DFT-r2SCAN gives C6Cs2FeLiN6 (Fm-3m, no. 225) a V/N of 18.2 Å^3/atom. Measurements on C6Cs2FeLiN6 (Fm-3m) find a volume of 18.46 Å³/atom (diffraction).
r2SCAN shifted to the HSE06 gap predicts that O6PrPuRb2 (Fm-3m, no. 225) has a photon energy at which the direct absorption coefficient reaches 10 μm⁻¹ of 3.31 eV, an optical absorption coefficient for vertical transitions at a wavelength of 589 nm of 0.00 per μm and a maximum theoretical PV efficiency for a 0.5-micrometer-thick absorber (direct absorption only) of 2.4 %.
DFT-r2SCAN predicts that C2Sc2Ta (C2/c, no. 15) has a theoretical energy gap of 0.00 eV.
optPBE-vdW predicts that Fe3O8SbZn2 (R-3m, no. 166) has a V/N of 11.7 Å^3/atom.
DFT-PBEsol predicts that Ba2RhPdSn4 (Amm2) has a V/N of 26.3 Å^3/atom.
DFT-r2SCAN predicts that CrSi3 (P6222, no. 180) has a ρ of 4.36 g/cm^3, a decomposition energy (negative if stable) of 134 meV/atom and a cohesive energy per atom of 4.44 eV per atom.
DFT-r2SCAN gives Ag2F6Pt (P42/mnm, no. 136) an electron effective mass of 1.40 mₑ.
DFT-r2SCAN predicts that Cu2SiSe2S (Cmc21) has a C11 of 121 GPa, a C12 of 58.6 GPa, a C13 of 43.8 GPa, a C22 of 125 GPa, a C23 of 44.6 GPa and a C33 of 155 GPa.
DFT-r2SCAN predicts that Ba7SrTi8O24 (I4mm) has an E above hull of 4 meV/atom, a cohesive energy per atom of 6.45 eV per atom and a ρ of 5.87 g/cm^3.
DFT-PBEsol gives the (10-10) surface of NbCo2 (P63/mmc) (4.1 Å film) a nearest-neighbor distance averaged over all atoms of 2.373 Å, a slab thickness between the outermost nuclei of 2.763 Å and a shortest interatomic distance of 2.289 Å.
DFT-r2SCAN predicts that HfIrSc (Pnma, no. 62) has a ΔEf of -0.87 eV per atom.
DFT-r2SCAN predicts that Co2Ga3RhZr3 (P-62m, no. 189) has a shortest Rh–Ga bond length of 2.56 Å, a shortest Co–Ga bond length of 2.58 Å and a shortest Zr–Co bond length of 2.72 Å.
r2SCAN+U gives Mg2Mn2O9Ta2 (P-3c1, no. 165) a Mg c-axis RMS displacement at 298 K of 0.081 Å, a Mg RMS displacement ⊥ c at 298 K of 0.072 Å, a Mn c-axis RMS displacement at 298 K of 0.081 Å, a Mn RMS displacement ⊥ c at 298 K of 0.077 Å, a Ta c-axis RMS displacement at 298 K of 0.056 Å and a Ta RMS displacement ⊥ c at 298 K of 0.061 Å.
DFT-r2SCAN gives the (001) surface of Pd3Pb3Bi4 (I422) (slab: large) a ΔE_ads(CO) at the r²SCAN level of -1.42 eV.
DFT-r2SCAN gives AuIr4PdZn6 (I4/mmm, no. 139) ([001] axis strained uniaxially by +2%) a lowest zone-center optical phonon frequency (negative if imaginary) of 68.36 cm^-1.
SevenNet-l3i5 (machine-learned potential) gives Hf3MnP4 (P3m1) a lowest zone-center optical phonon frequency (negative if imaginary) of 75.43 cm^-1.